[r²SCAN+rVV10] tetragonal CuKPt (space group P4/nmm): density = 7.11 g/cm³, energy above competing phases = 323 meV/atom, cohesive energy = 3.56 eV/atom, states at Fermi level = 0.42 per eV per atom
[r2SCAN] trigonal CaIr2O6 (space group P-31m): electron density of states mass = 5.5 m_e, effective density of conduction states at 300 K = 3.2e+20 per cm³, distance to the next conduction band of its spin = 0.00 eV, hole mass = 5.0 m_e, hole density of states mass = 12 m_e, effective density of valence states at 300 K = 1.1e+21 per cm³
[PET-OMAD-S (machine-learned potential)] B1 CdO (remark: without LO-TO splitting): highest zone-center phonon = 263 cm-1 [measured: highest zone-centre phonon 262 cm⁻¹ (rocksalt, infrared measurements)]
[PBEsol, with the gap widened to HSE06's] monoclinic MgP4 (space group P21/c): electronic permittivity with the gap widened to HSE06's = 9.2, static permittivity with the gap widened to HSE06's = 12.6
[r2SCAN] rutile GeO2 (space group P42/mnm): specific heat at 300 K = 0.490 J/(g K)
[HSE06, without spin-orbit coupling] Si2BP (space group I212121), light: 520, lifetime: 1, gap: HSE06, bands: semilocal: calculated band gap in the cell = 0.70 eV
[r²SCAN+U shifted to the HSE06 gap] triclinic O9Ra3Ta2Ti (space group P-1): calculated onset above band gap = 0.53 eV, onset of direct absorption at 10 per μm = 1.41 eV, direct absorption at 589 nm = 19 per μm, efficiency of an ideal solar cell 0.5 μm thick by direct absorption = 14.5 %
[HSE06] orthorhombic CrFeMgO4 (space group Imma): sizes of the largest moments within atomic spheres (Fe) = 4.05 μB, sizes of the largest moments within atomic spheres (Cr) = 2.48 μB, sizes of the largest moments within atomic spheres (O) = 0.20 μB
[r²SCAN+rVV10] monoclinic InTe4Tl2U (space group P2/m): states at the Fermi level per eV per atom of its element (Te 5s) = 0.006, states at the Fermi level per eV per atom of its element (Te 5p) = 0.12
[r2SCAN] tetragonal Ge2PdRhSr (space group P4/nmm): resistivity times mean free path along worst axis = 34.8 ×10⁻¹⁶ Ω m²
[r2SCAN] tetragonal AlMg8 (space group I4/mmm): colour CIELAB (L*) = 96, colour CIELAB (a*) = 0.00, colour CIELAB (b*) = 0.00, colour CIELAB (C*) = 0.00
[r²SCAN+U+rVV10] tetragonal Br4CoCu (space group I-4): volume = 28.3 Å³/atom